MgZn5S4Te2 (space group No. 8) / DD-r²SCANH+SOC / calculated Eg 2.2 eV
ScSnTe (space group No. 129), at 1 GPa / HSE06 / calculated Eg 0.0 eV
Fe2Ga2S5 (space group No. 164) / HSE06 (remark: not the ground state) / calculated Eg 1.7 eV
ScInGaAlAs4 (space group No. 6) / PBE0 / calculated Eg 2.0 eV
tetragonal magnesium hydride, at 3 GPa / HSEsol / calculated Eg 4.7 eV
KH2ICl8 (space group No. 2) / r²SCAN+rVV10 / calculated Eg 2.3 eV
MgCd3Zn2Te3Se3 (space group No. 8) / r²SCANh / calculated Eg 1.8 eV
Ta2AuAl(100) surface (space group No. 139), 9.7 Å film / LDA / calculated Eg 0.0 eV
ordered Ba0.5Sr0.5LuSe3 (space group No. 8) / HSE12+SOC / calculated Eg 3.1 eV
C3H3N7S3 (space group No. 2) / HSE06+D3(BJ) / calculated Eg 1.7 eV
Mg2Al2Se5 (space group No. 164) / HSE06 / calculated Eg 2.1 eV
Pt5Rh (space group No. 123) / HSE06 / calculated Eg 0.0 eV
ordered Al0.75In0.25P0.5Sb0.5 (space group No. 8) / evGW@r²SCAN / calculated Eg 1.4 eV
Pt6Mn5Fe (space group No. 12) / HSEsol (remark: not the ground state) / calculated Eg 0.0 eV
Ba2CePtO6 (space group No. 225) / HSE06 / calculated Eg 3.2 eV
TaSiP (space group P4/nmm), (100) surface, 10.2 Å film / HSE06 / calculated Eg 0.0 eV
NaClO2·3H2O (space group No. 2) / HSE06 / calculated Eg 4.9 eV
NaTlCu2F8 (space group No. 97) / r²SCAN+U / calculated Eg 3.1 eV
K2CuMnBr6 (space group I4/m) / HSE06 / calculated Eg 1.1 eV
Cs2Hg3Sn2 (space group No. 215) / r2SCAN / calculated Eg 0.0 eV
Ca2La4Sn2PN (space group No. 139) / HSE06 / calculated Eg 0.0 eV
AgCuHgSiSe4 (space group No. 82) / HSE06 / calculated Eg 0.8 eV
Li2SnS3 (space group No. 12) / r²SCAN+rVV10 / calculated Eg 1.8 eV; vs experimental value: Li2SnS3 (C2/c): band gap 2.38 eV
SrNb2Se4 (space group Cmm2) / HSE06 / calculated Eg 1.1 eV
HfNbZn4 (space group No. 216) / r2SCAN / calculated Eg 0.0 eV
ordered Bi2Te2Se0.5S0.5 (space group No. 10) / HSE06 / calculated Eg 0.7 eV
La4Cu3Bi8 (space group No. 115) / r²SCAN+rVV10 / calculated Eg 0.0 eV
CsPbVSe4 (space group No. 62) / HSE06 / calculated Eg 2.0 eV
rutile germania (space group No. 136), +1.6% uniaxial strain along [001], other dimensions held / GW (G0W0@r²SCAN) / calculated Eg 3.8 eV; vs experimental value: unstrained GeO2 (rutile, P42/mnm): band gap 4.68 eV
LaOF (space group Pnma) / HSE06 / calculated Eg 6.1 eV
Si2S (space group No. 194) / HSE06+D3 / calculated Eg 0.1 eV
KNpO2(CO3) (space group No. 194) / HSE06 / calculated Eg 4.0 eV